Calculated properties

As measured, Cu2CdSnTe4 (I-42m) has a highest zone-centre phonon of 196 cm⁻¹ (powder, Raman). According to r²SCAN, harmonic, Cu2CdSnTe4 (I-42m) has a phonon entropy at 298 K calculated with r2SCAN of 352.0 J/(mol K), a highest zone-centre mode frequency from r²SCAN, neglecting LO–TO splitting of 187 cm-1, a frequency of the leading phonon instability in r²SCAN (negative, 0 if no mode is unstable) of 0 cm-1, a minimum optical phonon frequency at q = 0 (r2SCAN, imaginary given as negative) of 44 cm-1, a phonon DOS centroid (r2SCAN) of 112 cm-1 and a zero-point energy (r2SCAN) of 20.9 meV/atom.
According to r²SCAN, harmonic, Na2Au (I4/mcm) has a phonon entropy at 298 K calculated with r2SCAN of 128.7 J/(mol K), a highest zone-centre mode frequency from r²SCAN, neglecting LO–TO splitting of 179 cm-1, a frequency of the leading phonon instability in r²SCAN (negative, 0 if no mode is unstable) of 0 cm-1, a minimum optical phonon frequency at q = 0 (r2SCAN, imaginary given as negative) of 69 cm-1, a phonon DOS centroid (r2SCAN) of 116 cm-1 and a zero-point energy (r2SCAN) of 21.5 meV/atom.
At the r²SCAN, harmonic level, Ti9O2N4 (P-3c1) shows a phonon entropy at 298 K calculated with r2SCAN of 246 J/(mol K), a highest zone-centre mode frequency from r²SCAN, neglecting LO–TO splitting of 636 cm-1, a frequency of the leading phonon instability in r²SCAN (negative, 0 if no mode is unstable) of 0 cm-1, a minimum optical phonon frequency at q = 0 (r2SCAN, imaginary given as negative) of 111 cm-1, a phonon DOS centroid (r2SCAN) of 366 cm-1 and a zero-point energy (r2SCAN) of 68.1 meV/atom.
According to r²SCAN, harmonic, calcite-type GaBO3 has a phonon entropy at 298 K calculated with r2SCAN of 61.5 J/(mol K), a highest zone-centre mode frequency from r²SCAN, neglecting LO–TO splitting of 1251 cm-1, a frequency of the leading phonon instability in r²SCAN (negative, 0 if no mode is unstable) of 0 cm-1, a minimum optical phonon frequency at q = 0 (r2SCAN, imaginary given as negative) of 223 cm-1, a phonon DOS centroid (r2SCAN) of 562 cm-1 and a zero-point energy (r2SCAN) of 104.5 meV/atom.
At the harmonic phonons (r²SCAN, with PBEsol+U's Born charges) level, TlUO3 (Pm-3m) shows a phonon entropy at 298 K calculated with r2SCAN of 160.0 J/(mol K), a r²SCAN-calculated harmonic lattice heat capacity Cv at 298 K of 110.5 J/(mol K), a highest zone-centre mode frequency from r²SCAN, neglecting LO–TO splitting of 396 cm-1, a frequency of the leading phonon instability in r²SCAN (negative, 0 if no mode is unstable) of 0 cm-1, a minimum optical phonon frequency at q = 0 (r2SCAN, imaginary given as negative) of 62 cm-1 and a phonon DOS centroid (r2SCAN) of 220 cm-1.
According to r²SCAN, harmonic, Zn4InGaO7 (P6_3/mmc) has a phonon entropy at 298 K calculated with r2SCAN of 268 J/(mol K), a highest zone-centre mode frequency from r²SCAN, neglecting LO–TO splitting of 638 cm-1, a frequency of the leading phonon instability in r²SCAN (negative, 0 if no mode is unstable) of 0 cm-1, a minimum optical phonon frequency at q = 0 (r2SCAN, imaginary given as negative) of 26 cm-1, a phonon DOS centroid (r2SCAN) of 333 cm-1 and a zero-point energy (r2SCAN) of 61.9 meV/atom.
At the harmonic phonons (r²SCAN, with PBEsol+U's Born charges) level, NaNi3O6 (C2/m) shows a phonon entropy at 298 K calculated with r2SCAN of 150 J/(mol K), a r²SCAN-calculated harmonic lattice heat capacity Cv at 298 K of 175 J/(mol K), a highest zone-centre mode frequency from r²SCAN, neglecting LO–TO splitting of 665 cm-1, a frequency of the leading phonon instability in r²SCAN (negative, 0 if no mode is unstable) of 0 cm-1, a minimum optical phonon frequency at q = 0 (r2SCAN, imaginary given as negative) of 121 cm-1 and a phonon DOS centroid (r2SCAN) of 421 cm-1.
At the r²SCAN, harmonic level, Hf2ZnN (Cmcm) shows a phonon entropy at 298 K calculated with r2SCAN of 120.0 J/(mol K), a highest zone-centre mode frequency from r²SCAN, neglecting LO–TO splitting of 562 cm-1, a frequency of the leading phonon instability in r²SCAN (negative, 0 if no mode is unstable) of 0 cm-1, a minimum optical phonon frequency at q = 0 (r2SCAN, imaginary given as negative) of 80 cm-1, a phonon DOS centroid (r2SCAN) of 231 cm-1 and a zero-point energy (r2SCAN) of 43.0 meV/atom.
According to r²SCAN, harmonic, NbNiSi2 (P4/nmm) has a phonon entropy at 298 K calculated with r2SCAN of 88.0 J/(mol K), a highest zone-centre mode frequency from r²SCAN, neglecting LO–TO splitting of 394 cm-1, a frequency of the leading phonon instability in r²SCAN (negative, 0 if no mode is unstable) of 0 cm-1, a minimum optical phonon frequency at q = 0 (r2SCAN, imaginary given as negative) of 154 cm-1, a phonon DOS centroid (r2SCAN) of 269 cm-1 and a zero-point energy (r2SCAN) of 50.0 meV/atom.
According to harmonic phonons (r²SCAN, with PBEsol+U's Born charges), BaCu3O4 (Cmmm) has a phonon entropy at 298 K calculated with r2SCAN of 200.8 J/(mol K), a r²SCAN-calculated harmonic lattice heat capacity Cv at 298 K of 165.6 J/(mol K), a highest zone-centre mode frequency from r²SCAN, neglecting LO–TO splitting of 593 cm-1, a frequency of the leading phonon instability in r²SCAN (negative, 0 if no mode is unstable) of 0 cm-1, a minimum optical phonon frequency at q = 0 (r2SCAN, imaginary given as negative) of 111 cm-1 and a phonon DOS centroid (r2SCAN) of 284 cm-1.
At the r²SCAN, harmonic level, Y3ZnN (Pnma) shows a phonon entropy at 298 K calculated with r2SCAN of 161.5 J/(mol K), a highest zone-centre mode frequency from r²SCAN, neglecting LO–TO splitting of 448 cm-1, a frequency of the leading phonon instability in r²SCAN (negative, 0 if no mode is unstable) of 0 cm-1, a minimum optical phonon frequency at q = 0 (r2SCAN, imaginary given as negative) of 21 cm-1, a phonon DOS centroid (r2SCAN) of 191 cm-1 and a zero-point energy (r2SCAN) of 35.5 meV/atom.
According to r²SCAN, harmonic, ordered In0.5Al0.5N (Pna2_1) has a phonon entropy at 298 K calculated with r2SCAN of 32.0 J/(mol K), a highest zone-centre mode frequency from r²SCAN, neglecting LO–TO splitting of 736 cm-1, a frequency of the leading phonon instability in r²SCAN (negative, 0 if no mode is unstable) of 0 cm-1, a minimum optical phonon frequency at q = 0 (r2SCAN, imaginary given as negative) of 110 cm-1, a phonon DOS centroid (r2SCAN) of 430 cm-1 and a zero-point energy (r2SCAN) of 80.0 meV/atom.
According to r²SCAN, harmonic, TiVB2 (Amm2) has a phonon entropy at 298 K calculated with r2SCAN of 49.6 J/(mol K), a highest zone-centre mode frequency from r²SCAN, neglecting LO–TO splitting of 784 cm-1, a frequency of the leading phonon instability in r²SCAN (negative, 0 if no mode is unstable) of 0 cm-1, a minimum optical phonon frequency at q = 0 (r2SCAN, imaginary given as negative) of 304 cm-1, a phonon DOS centroid (r2SCAN) of 453 cm-1 and a zero-point energy (r2SCAN) of 84.3 meV/atom.
According to r²SCAN, harmonic, Ti5C4O (R-3m) has a phonon entropy at 298 K calculated with r2SCAN of 145 J/(mol K), a highest zone-centre mode frequency from r²SCAN, neglecting LO–TO splitting of 716 cm-1, a frequency of the leading phonon instability in r²SCAN (negative, 0 if no mode is unstable) of 0 cm-1, a minimum optical phonon frequency at q = 0 (r2SCAN, imaginary given as negative) of 111 cm-1, a phonon DOS centroid (r2SCAN) of 411 cm-1 and a zero-point energy (r2SCAN) of 76.4 meV/atom.
According to r²SCAN, harmonic, Fe2Co7Al2B8 (I-4m2) has a phonon entropy at 298 K calculated with r2SCAN of 308 J/(mol K), a highest zone-centre mode frequency from r²SCAN, neglecting LO–TO splitting of 819 cm-1, a frequency of the leading phonon instability in r²SCAN (negative, 0 if no mode is unstable) of 0 cm-1, a minimum optical phonon frequency at q = 0 (r2SCAN, imaginary given as negative) of 80 cm-1, a phonon DOS centroid (r2SCAN) of 395 cm-1 and a zero-point energy (r2SCAN) of 73.5 meV/atom.
At the r²SCAN, harmonic level, Rh3Sn (P63/mmc) shows a phonon entropy at 298 K calculated with r2SCAN of 140.0 J/(mol K), a highest zone-centre mode frequency from r²SCAN, neglecting LO–TO splitting of 239 cm-1, a frequency of the leading phonon instability in r²SCAN (negative, 0 if no mode is unstable) of 0 cm-1, a minimum optical phonon frequency at q = 0 (r2SCAN, imaginary given as negative) of 63 cm-1, a phonon DOS centroid (r2SCAN) of 151 cm-1 and a zero-point energy (r2SCAN) of 28.0 meV/atom.
Experimentally, Ni3Sn4 (C2/m) has a standard entropy of 257.9 J/(mol K) (δ, 298 K). At the r²SCAN, harmonic level, Ni3Sn4 (C2/m) shows a phonon entropy at 298 K calculated with r2SCAN of 255.5 J/(mol K), a highest zone-centre mode frequency from r²SCAN, neglecting LO–TO splitting of 242 cm-1, a frequency of the leading phonon instability in r²SCAN (negative, 0 if no mode is unstable) of 0 cm-1, a minimum optical phonon frequency at q = 0 (r2SCAN, imaginary given as negative) of 97 cm-1, a phonon DOS centroid (r2SCAN) of 143 cm-1 and a zero-point energy (r2SCAN) of 26.6 meV/atom.
At the r²SCAN, harmonic level, ordered Mg0.75Zn0.25Se (P-43m) shows a phonon entropy at 298 K calculated with r2SCAN of 66.4 J/(mol K), a highest zone-centre mode frequency from r²SCAN, neglecting LO–TO splitting of 310 cm-1, a frequency of the leading phonon instability in r²SCAN (negative, 0 if no mode is unstable) of 0 cm-1, a minimum optical phonon frequency at q = 0 (r2SCAN, imaginary given as negative) of 79 cm-1, a phonon DOS centroid (r2SCAN) of 182 cm-1 and a zero-point energy (r2SCAN) of 33.8 meV/atom.